crystal	symmetry	case	theory	remark	result	observed
tetragonal SrIr₂InSn	P4/nmm	-	r2SCAN meta-GGA	-	distance to the convex hull 0.0 meV per atom; energy of cohesion 4.82 eV atom⁻¹; electronic density of states at the Fermi level N(EF) 0.39 per eV per atom; bare electronic specific heat coefficient γ 4.55 mJ/(mol K²); density 10.56 g/cm³; formation energy per atom including spin-orbit coupling -0.461 eV atom⁻¹	-
magnesite (magnesium carbonate) (MgCO3)	R-3c	at 5 GPa	r2SCAN meta-GGA	-	lowest optical-branch frequency at the BZ center (negative for an imaginary mode) 234.9 cm⁻¹; orientation-averaged linear thermal expansion coefficient αL(300 K) 8.137 ppm/K; Grüneisen constant γ at 300 K 1.254; molar heat capacity at constant pressure and 300 K 73.20 J/(mol K); entropy at 298.15 K 58.90 J/(mol K)	MgCO3 (R-3c) at ambient pressure: heat capacity = 75.52 J/(mol K) (298 K); MgCO3 (calcite, R-3c) at ambient pressure: linear thermal expansion coefficient = 11 10⁻⁶/K; MgCO3 (magnesite, R-3c) at ambient pressure: Grüneisen parameter = 1.32 (298 K); MgCO3 (trigonal, R-3c) at ambient pressure: standard entropy = 66 J/(mol K)
Ti2TaSb	P4/mmm	-	DFT (PBEsol)	-	lowest optical-branch frequency at the BZ center (negative for an imaginary mode) 125.5 cm⁻¹; orientation-averaged linear thermal expansion coefficient αL(300 K) 8.397 ppm/K; linear thermal expansivity normal to the c-axis at 300 K 8.339 ppm/K; αc at 300 K 8.513 ppm/K; Grüneisen constant γ at 300 K 1.657; molar heat capacity at constant pressure and 300 K 96.52 J/(mol K)	-
HZO glass (Zr:Hf = 92:8)	-	-	r2SCAN+rVV10	a learned potential made the glass	S_vib at T = 300 K 2.26 k_B per atom; ZPVE 68.2 meV per atom	-
cubic Ti₄Ir₃PtGe₄	P-43m	-	PET-OMAD-S (machine-learned potential)	-	orientation-averaged linear thermal expansion coefficient αL(300 K) 8.357 ppm/K; Grüneisen constant γ at 300 K 1.729; molar heat capacity at constant pressure and 300 K 285.2 J/(mol K); entropy at 298.15 K 401.6 J/(mol K)	-
tetragonal Ru₃Co₃Ni	I4mm	-	PBEsol+DMFT	-	Sommerfeld coefficient γ 42.049 mJ/(mol K²)	-
monoclinic BaYCoMnO₅	Pm	-	r2SCAN meta-GGA	-	distance to the convex hull 70 meV per atom; energy of cohesion 5.74 eV atom⁻¹; electronic density of states at the Fermi level N(EF) 0.11 per eV per atom; bare electronic specific heat coefficient γ 2.25 mJ/(mol K²); density 6.14 g/cm³	-
trigonal LiSmPd₂P₂	P-3m1	at the lattice parameters of LiSmCu₂P₂	PBEsol+DMFT	-	Sommerfeld coefficient γ 8.196 mJ/(mol K²)	-
hexagonal BaCuP	P6₃/mmc	-	r2SCAN meta-GGA	-	distance to the convex hull 0.0 meV per atom; energy of cohesion 3.99 eV atom⁻¹; electronic density of states at the Fermi level N(EF) 0.11 per eV per atom; bare electronic specific heat coefficient γ 0.75 mJ/(mol K²); density 5.50 g/cm³	-
wurtzite-stannite copper cadmium germanium sulfide (Cu2CdGeS4)	Pmn2₁	-	harmonic phonons in HSE06 (as a correction to r2SCAN's)	-	vibrational entropy at 298 K (HSE06) 256.0 J/(mol K); heat capacity at 298 K in the harmonic approximation (HSE06) 180.8 J/(mol K); ω_upper/ω_lower of the lowest phonon gap (HSE06, 1 if none) 1.08; maximum HSE06 phonon frequency at Γ (no NAC) 401 cm⁻¹; HSE06 most negative phonon frequency (0 if no imaginary modes) 0 cm⁻¹; lowest HSE06 optical phonon frequency at Γ (negative if imaginary) 52 cm⁻¹	highest zone-centre phonon = 388 cm⁻¹ (powder, 295 K, micro-Raman)
orthorhombic SrAu₁₀Ge₂	Fmmm	-	r2SCAN meta-GGA	-	distance to the convex hull 91 meV per atom; energy of cohesion 3.50 eV atom⁻¹; electronic density of states at the Fermi level N(EF) 0.32 per eV per atom; bare electronic specific heat coefficient γ 9.8 mJ/(mol K²); density 14.45 g/cm³; formation energy per atom including spin-orbit coupling -0.125 eV atom⁻¹	-
NiTa3S6	P6322	-	r2SCAN meta-GGA	-	distance to the convex hull 0.0 meV per atom; energy of cohesion 5.78 eV atom⁻¹; electronic density of states at the Fermi level N(EF) 0.25 per eV per atom; bare electronic specific heat coefficient γ 5.9 mJ/(mol K²); density 7.61 g/cm³; formation energy per atom including spin-orbit coupling -1.146 eV atom⁻¹	-
rhombohedral cesium manganese chloride (CsMnCl3)	R-3m	-	r2SCAN+U+rVV10	-	CV at 50 K 53.5 J/(mol K); CV at 100 K 91.5 J/(mol K); CV at 200 K 114.0 J/(mol K); CV at 298 K 119.5 J/(mol K); CV at 600 K 123.5 J/(mol K); CV at 1000 K 124.0 J/(mol K)	-
B2 zirconium cobalt (ZrCo)	-	-	PBEsol+DMFT	not the ground state	Sommerfeld coefficient γ 9.820 mJ/(mol K²)	-
hexagonal CoIn₆Sn₂	P-62m	-	r2SCAN meta-GGA	-	energy of cohesion 2.78 eV atom⁻¹; electronic density of states at the Fermi level N(EF) 0.39 per eV per atom; bare electronic specific heat coefficient γ 8.37 mJ/(mol K²); density 7.61 g/cm³; formation energy per atom including spin-orbit coupling 0.072 eV atom⁻¹	-
silicon lanthanum aluminum oxide glass (Si₀.₆₉La₀.₂₁Al₀.₁O₁.₈₄₅)	-	-	r2SCAN+rVV10	a learned potential made the glass	S_vib at T = 300 K 1.98 k_B per atom; ZPVE 93.2 meV per atom	-